wurtzite GaN (space group P63mc, #186) (+0.8% (11-20) biaxial strain) was studied in Stillinger-Weber (force field), where its volume equals 11.6 Å³/atom. As measured, unstrained GaN (P63mc) has a volume of 11.52 Å³/atom (diffraction).

Within PBE, the Rb-Au-Bi compound Rb3AuBi4 (space group P-4m2, #115) is found to have a volume of 41.3 Å³/atom.

lithium titanium fluoride (LiTiF4) (space group I41md, #109) was studied in r²SCAN+U, where its volume equals 11.3 Å³/atom.

BaPbHfSnO6 (space group P4mm, #99) ((1+1) SL) was studied in r2SCAN, where its volume equals 14.1 Å³/atom.

Within r²SCANh, BiCdO2Br (space group Cmcm, #63) is found to have a volume of 19.3 Å³/atom.

Within PET-MAD-S 1.6+D3(BJ) (machine-learned potential), zincblende ZnO is found to have a volume of 11.7 Å³/atom. In experiments on ZnO (P63mc), the volume is 11.90 Å³/atom (298 K, diffraction).

scandium indium aluminum nitride (Sc2InAlN4) (space group R3m, #160) was studied in PBEsol, where its volume equals 10.8 Å³/atom.

Within r²SCAN+rVV10, Fr2CeI4Br2 (space group I4/mmm, #139) is found to have a volume of 43.8 Å³/atom.